Formula; Space group; Functional; Result; measured
Co10Ge3Si7; P21; r2SCAN; "shear modulus 116 GPa; Young's modulus 296 GPa"; -
Ti5VC3; Cmmm; r2SCAN; "shear modulus 119 GPa; Young's modulus 298 GPa; Poisson ratio 0.25; density 4.72 g/cm³; hydrostatic bulk modulus 199 GPa; universal anisotropy index 0.23"; -
MgNb2O6; P21/c; r2SCAN; "shear modulus 66.0 GPa; Young's modulus 166 GPa; Poisson ratio 0.26; density 4.72 g/cm³; hydrostatic bulk modulus 110 GPa; universal anisotropy index 0.64"; MgNb2O6 (columbite, Pbcn): density 5.04 g/cm³
ErFe6Ge6; P6/mmm; r2SCAN; "shear modulus 83.8 GPa; Young's modulus 207 GPa; Poisson ratio 0.23; density 8.45 g/cm³; hydrostatic bulk modulus 129 GPa; universal anisotropy index 0.30"; -
Ba2MgZn3Ga4; P-4m2; r2SCAN; "shear modulus 32.9 GPa; Young's modulus 80.7 GPa; Poisson ratio 0.23; density 5.63 g/cm³; hydrostatic bulk modulus 49.2 GPa; universal anisotropy index 0.35"; -
In4Nb3O6; P21/m; r2SCAN+rVV10; "shear modulus 48 GPa; Young's modulus 122 GPa"; -
BiTiTeO6; P-31c; r2SCAN; "shear modulus 61.0 GPa; Young's modulus 160 GPa; Poisson ratio 0.31; density 6.63 g/cm³; hydrostatic bulk modulus 132 GPa; universal anisotropy index 0.69"; -
Ta6RhAu; Pm-3; r2SCAN; "shear modulus 104 GPa; Young's modulus 271 GPa; Poisson ratio 0.30; density 16.6 g/cm³; hydrostatic bulk modulus 227 GPa; universal anisotropy index 0.69"; -
Ba3Pd4In2; C2/m; r2SCAN; "shear modulus 17.4 GPa; Young's modulus 46.8 GPa; Poisson ratio 0.34; density 7.19 g/cm³; hydrostatic bulk modulus 48.4 GPa; universal anisotropy index 0.38"; -
Ru2IrGa3; P4/mmm; r2SCAN; "shear modulus 105 GPa; Young's modulus 274 GPa; Poisson ratio 0.31; density 12.3 g/cm³; hydrostatic bulk modulus 235 GPa; universal anisotropy index 0.03"; -
Mg3MnO4; R-3m; r2SCAN+U; "shear modulus 112 GPa; Young's modulus 273 GPa"; -
HfTi2; P6/mmm; r2SCAN; "shear modulus 65 GPa; Young's modulus 161 GPa"; -
NaCl-type ThAs; -; r2SCAN+rVV10; "shear modulus 52 GPa; Young's modulus 134 GPa"; -
Ti3Pd4Sb4; I-42m; r2SCAN; "shear modulus 40.2 GPa; Young's modulus 108 GPa; Poisson ratio 0.35; density 7.55 g/cm³; hydrostatic bulk modulus 117 GPa; universal anisotropy index 0.49"; -
SrMn(PO4)2; C2/m; r2SCAN+U; "shear modulus 57.4 GPa; Young's modulus 140 GPa; Poisson ratio 0.22; density 3.76 g/cm³; hydrostatic bulk modulus 73.0 GPa; universal anisotropy index 0.74"; -
La3MnGaSe7; P63; r2SCAN+rVV10; "shear modulus 25.6 GPa; Young's modulus 66.2 GPa; Poisson ratio 0.29; density 5.92 g/cm³; hydrostatic bulk modulus 53.3 GPa; universal anisotropy index 1.0"; -
Ba4Tb2Cd3S10; Cmc21; r2SCAN+rVV10; "shear modulus 24.9 GPa; Young's modulus 64.4 GPa; Poisson ratio 0.30; density 5.11 g/cm³; hydrostatic bulk modulus 52.0 GPa; universal anisotropy index 0.38"; -
Sr2Ni3Zn2; C2/m; r2SCAN; "shear modulus 24.6 GPa; Young's modulus 64.4 GPa; Poisson ratio 0.31; density 5.51 g/cm³; hydrostatic bulk modulus 56.1 GPa; universal anisotropy index 0.99"; -
Ir2Pt6BeSi3; R3m; r2SCAN; "shear modulus 85 GPa; Young's modulus 227 GPa"; -
Hf4SnSi; P4/mcc; r2SCAN; "shear modulus 88.1 GPa; Young's modulus 217 GPa; Poisson ratio 0.23; density 11.7 g/cm³; hydrostatic bulk modulus 133 GPa; universal anisotropy index 0.15"; -
CaGeO3 wollastonite; -; r2SCAN; "shear modulus 41.1 GPa; Young's modulus 107 GPa; Poisson ratio 0.30; density 3.69 g/cm³; hydrostatic bulk modulus 86.7 GPa; universal anisotropy index 0.80"; "density 3.75 g/cm³ (wollastonite type), bulk modulus 82 GPa (wollastonite); CaGeO3 (Pnma): shear modulus 109.5 GPa (ultrasonic interferometry with synchrotron X-rays)"
ErMnO3; Pnma; r2SCAN+U; "shear modulus 80.1 GPa; Young's modulus 209 GPa; Poisson ratio 0.31; density 8.07 g/cm³; hydrostatic bulk modulus 180 GPa; universal anisotropy index 0.23"; ErMnO3 (hexagonal, P63cm): density 7.2 g/cm³ (pycnometry)
Ca3Cu7Zn2; R-3m; r2SCAN; "shear modulus 25.6 GPa; Young's modulus 69.5 GPa; Poisson ratio 0.36; density 5.92 g/cm³; hydrostatic bulk modulus 80.0 GPa; universal anisotropy index 0.39"; -
TaNb14In; P4/mmm; r2SCAN; "shear modulus 39.3 GPa; Young's modulus 109 GPa; Poisson ratio 0.39; density 9.08 g/cm³; hydrostatic bulk modulus 170 GPa; universal anisotropy index 0.53"; -